{"compound": "MgCd(SeO3)2", "space_group": "P21/c", "method": "G0W0 with spin-orbit coupling", "theoretical band gap [eV]": 6.08}
{"compound": "monoclinic Mo3 N4 W1", "space_group": "#12", "system": "(100) biaxial strain, ε = +1.2%", "method": "r²SCAN", "density of states within about 0.2 eV of the Fermi level [states/eV per atom]": 0.402, "energy relative to the unstrained cell [meV/atom]": 5.589, "mean in-plane stress, positive in tension [GPa]": 7.545}
{"compound": "vacancy-ordered double perovskite cesium hafnium iodide", "method": "GGA-PBE", "theoretical least direct gap [eV]": 2.24}
{"compound": "orthorhombic cesium peroxide", "space_group": "#71", "method": "r²SCAN", "theoretical least direct gap [eV]": 2.20}
{"compound": "rock-salt lanthanum arsenide", "method": "GGA-PBE", "remark": "doubtful", "density of states within about 0.2 eV of the Fermi level [states/eV per atom]": 0.089}
{"compound": "cubic Ca1 In2 Se4", "space_group": "#227", "method": "r2SCAN+rVV10", "density [g/cm³]": 4.93, "energy above competing phases [meV/atom]": 96, "cohesive energy [eV/atom]": 3.67}
{"compound": "rhombohedral Ba1 K2 O8 W2", "space_group": "#166", "method": "HSE", "theoretical band gap [eV]": 6.46}
{"compound": "tetragonal Ac2 H4 N2 Th1", "space_group": "#119", "method": "r2SCANh", "theoretical least direct gap [eV]": 2.26, "density [g/cm³]": 7.90, "energy above competing phases [meV/atom]": -10}
{"compound": "trigonal Li5 Pt3 Sb3", "space_group": "#156", "method": "r2SCAN, from the optical spectrum", "plasma energy of the free electrons [eV]": 4.71}
{"compound": "orthorhombic Er1 Os1 Si1", "space_group": "#62", "method": "GGA-PBE", "shear modulus [GPa]": 58.2, "Young's modulus [GPa]": 155}
{"compound": "U2IrGa3", "space_group": "Pmma", "method": "GGA-PBE", "theoretical band gap [eV]": 0.00}
{"compound": "tetragonal Al1 Ga1 Sb2", "space_group": "#115", "system": "(001) biaxial strain, ε = +0.75%", "method": "PET-OMat-S+D3(BJ) (machine-learned potential)", "energy relative to the unstrained cell [meV/atom]": 0.773, "mean in-plane stress, positive in tension [GPa]": 0.564}
{"compound": "trigonal C1 Os1 Tc2", "space_group": "#156", "method": "r²SCAN", "density [g/cm³]": 13.82, "energy above competing phases [meV/atom]": 18, "cohesive energy [eV/atom]": 7.13, "states at Fermi level [per eV per atom]": 0.39}
{"compound": "trigonal Cl6 Pb2 Ra1", "space_group": "#150", "method": "HSE", "theoretical least direct gap [eV]": 4.12}
{"compound": "rhombohedral Cu4 Ti2 Zn1", "space_group": "#166", "method": "r²SCAN", "volume [Å³ per atom]": 13.2}
{"compound": "trigonal manganese pyroantimonate", "space_group": "#152", "method": "r2SCAN+U", "volume [Å³ per atom]": 11.9, "measured": "volume 11.81 Å³/atom (diffraction)"}
{"compound": "gallium-I", "method": "GGA-PBE", "density of states within about 0.2 eV of the Fermi level [states/eV per atom]": 0.219}
{"compound": "tetragonal Br1 Cl1 K2", "space_group": "#123", "method": "GGA-PBE", "theoretical band gap [eV]": 4.04}
{"compound": "orthorhombic P1 Ta1 Ti1", "space_group": "#62", "method": "GGA-PBE", "magnetic moment [μB per atom]": 0.00}
{"compound": "tetragonal Al1 K1 Te2", "space_group": "#122", "method": "r2SCAN+rVV10", "density [g/cm³]": 3.79, "energy above competing phases [meV/atom]": 49, "cohesive energy [eV/atom]": 3.32}
{"compound": "CrTiO3", "space_group": "Cc", "method": "r2SCAN+U+rVV10", "density [g/cm³]": 4.83, "energy above competing phases [meV/atom]": 22}
{"compound": "wurtzite indium antimonide", "space_group": "#186", "method": "GGA-PBEsol", "bulk modulus [GPa]": 43, "measured": "InSb (zincblende, F-43m): bulk modulus 47 GPa"}
{"compound": "LaYNb2O8", "space_group": "C2", "method": "GGA-PBE", "volume [Å³ per atom]": 13.5}
{"compound": "W7Nb", "space_group": "Pm-3", "method": "GGA-PBEsol", "density [g/cm³]": 17.71, "mean distance to the nearest neighbour [Å]": 2.597, "lattice constant a [Å]": 5.058, "mean distance from the Nb site to its 12 nearest neighbours [Å]": 2.829}